At the HSE06 hybrid DFT level, Cu2ScAlO4 [C2/m] shows a calculated least direct gap of 3.48 eV, a density of 4.80 g/cm³ and an energy above competing phases of 54 meV/atom.
According to DFT-LDA, fluorite CdF2 ((001)-plane biaxial strain: +1.6%) (remark: doubtful) has a hole mass (harmonic mean over directions) of 2.664 m_e.
According to DFT (PBEsol), zinc-blende HgTe has a volume of 34.6 Å³/atom. When it is measured, the volume is 33.70 Å³/atom (diffraction).
According to DFT (PBEsol), CsBi [P4/mmm] has an elastic Debye temperature of 159.5 K.
According to rVV10, a sheet of NbS2 (two layers, parallel, S over Nb) has a density of states within about 0.2 eV of the Fermi level of 0.648 states/eV per atom and a binding energy of the two layers of 0.418 J/m².
At the r2SCAN+rVV10 level, zinc-blende CuI shows a density of 5.91 g/cm³ and a cohesive energy of 2.96 eV/atom. In the lab, it shows a density of 5.62 g/cm³ (288 to 298 K) and a cohesive energy of 124.6 kcal/mol, or 2.702 eV per atom (298 K).
According to DFT (PBE), Hf3NbB8 [P6/mmm] has a volume of 9.8 Å³/atom.
According to r2SCAN meta-GGA, K4Tl2SCl4 [P4/mnc] has an electronic permittivity by r2SCAN of 3.97.
According to PET-OMAD-S (machine-learned potential), BeZnS2 [P3m1] (uniaxial [0001] strain of +1%) has a volume of 16.8 Å³/atom.
According to DFT (PBE), LaTaSe4 [Cmc2_1] has a calculated band gap of 0.00 eV.
According to optB86b-vdW, ZnWO2Cl4 [Cm] has a formation energy of -1.58 eV/atom.
According to PET-OMat-S (machine-learned potential), CdCu2S2 [I4/mmm] has a formation energy of -0.12 eV/atom.
At the HSE06+D3 level, PbW2O7 [Cmc2_1] shows a net magnetic moment of 0.00 μB/atom.
According to HSE06 hybrid DFT, Tl4Ba3Se5 [R-3m] has a calculated least direct gap of 2.20 eV.
According to r2SCAN meta-GGA, TiPN3 [C2/m] has a net magnetic moment of 0.00 μB/atom.
At the PET-OMat-S (machine-learned potential) level, TaRuRhAl [P4mm] shows a bulk modulus of 210 GPa.